{"compound": "HgLi2SiSe4", "space_group": "I-4, No. 82", "method": "r²SCAN+rVV10", "magnetization M [μ_B/atom]": 0.00}
{"compound": "V6O5F19", "space_group": "Cm, No. 8", "method": "r²SCAN+U+rVV10", "magnetization M [μ_B/atom]": 0.00}
{"compound": "Ba5Sb3O", "space_group": "I4/mcm, No. 140", "method": "r²SCAN+rVV10", "magnetization M [μ_B/atom]": 0.00}
{"compound": "Eu2MnSi2O7", "space_group": "P-421m", "method": "r²SCAN+U", "magnetization M [μ_B/atom]": 0.75, "observed": "saturation moment per atom 0.75 μB (powder, M(H) up to 9 T at 1.8 K)"}
{"compound": "Mn2CoSn", "space_group": "F-43m", "method": "SCAN", "magnetization M [μ_B/atom]": 2.26, "observed": "saturation moment per atom 0.745 μB (polycrystal, 5 K, SQUID)"}
{"compound": "Bi2SnCs5P", "space_group": "Pnma, No. 62", "method": "r²SCAN+rVV10", "magnetization M [μ_B/atom]": 0.00}
{"compound": "RhK2H2F8", "space_group": "P21/c, No. 14", "method": "r2SCAN", "magnetization M [μ_B/atom]": 0.08}
{"compound": "lanthanum sulfide chloride", "space_group": "R-3m, No. 166", "method": "r²SCAN+rVV10", "magnetization M [μ_B/atom]": 0.00}
{"compound": "Ir3FeHf2", "space_group": "Cmmm, No. 65", "system": "+0.75% [001] uniaxial strain", "method": "r2SCAN", "magnetization M [μ_B/atom]": 0.42}
{"compound": "CeNiSnH", "space_group": "Pnma", "method": "r2SCAN", "magnetization M [μ_B/atom]": 0.00}
{"compound": "FeAg2TeO6", "space_group": "R-3, No. 148", "method": "r²SCAN+U", "magnetization M [μ_B/atom]": 0.60}
{"compound": "CrTiSi4", "space_group": "P2, No. 3", "method": "r2SCAN", "magnetization M [μ_B/atom]": 0.00}